First-principles data

r²SCAN gives Ho1 O4 Pa1 (P4/mmm) a calculated density of 9.99 g/cm³ and a formation energy with respect to competing phases of -155 meV per atom.
r²SCAN gives Ac₂O₃ (actinium(III) oxide) (P3̄m1) a conduction-band effective mass of 0.34 mₑ.
r2SCAN+U gives Na2Mn2Cl7 (C2/m) a cell volume per atom of 23.9 Å^3/atom.
r²SCAN predicts that La3Ni2Pd2Zn4 (Immm) (no spin) has a calculated density of 7.79 g/cm³, a cohesion energy of 3.71 eV per atom and a D(EF) of 0.57 per eV per atom.
PBE gives xenotime yttrium orthophosphate a lowest q = 0 optical phonon frequency ν_opt (minus sign if imaginary) of 119.8 cm⁻¹.
When CaSO4 (Cmcm) is measured, the volume is 12.73 Å³/atom (diffraction). r²SCAN gives CaSO4 (I-4) a cell volume per atom of 24.5 Å^3/atom.
r2SCAN+U predicts that Ni6 O8 Rh1 (Fm3̄m) has a heat of formation of -1.13 eV per atom.
r2SCAN+rVV10, for the best-conducting or the mean polarisation gives Hg3 K2 Rb1 (Cmcm) an energy of the first plasmon for the polarisation of highest conductivity or averaged over polarisations of 2.60 eV.
PBEsol predicts that TiMo5Pt2 (P-4m2) (remark: without LO-TO splitting) has a highest-frequency Γ mode without LO–TO splitting of 337 cm⁻¹.
r²SCAN predicts that As4 Ga2 Sr3 (C2/c) has a low-frequency dielectric constant of 17.5.
r2SCAN+rVV10 gives As2 B1 K2 Li1 (Pmmn) a calculated density of 3.02 g/cm³, a cohesion energy of 3.01 eV per atom and a D(EF) of 0.343 per eV per atom.
PBEsol+DMFT at 600 K with a fixed double counting gives Ni9Sn (P4/mmm) (double counting: fixed, kelvin: 600) a relative DMFT spectral weight of the magnetic ions at the poorer gap edge (taken as 0 for no gap or a gap set by a wide band) of 0.0 %.
r2SCAN+rVV10 predicts that Ni1 Sn2(1 1 1) surface (Fm3̄m) (ISPIN = 1) has an E_surf of 0.85 J/m^2.
PET-OMat-S (machine-learned potential) gives Ga1 Nb1 Rh1 Ru1 (P4mm) (remark: without LO-TO splitting) a highest-frequency Γ mode without LO–TO splitting of 236 cm⁻¹.
r²SCAN gives Au1 Mg1 Pt1 (Cmmm) a calculated density of 14.22 g/cm³, a formation energy with respect to competing phases of 36 meV per atom, a cohesion energy of 4.22 eV per atom and a D(EF) of 0.25 per eV per atom.
rev-vdW-DF2 predicts that Ba1 Bi4 I2 Sr2 (I4/mmm) has a heat of formation of -1.02 eV per atom.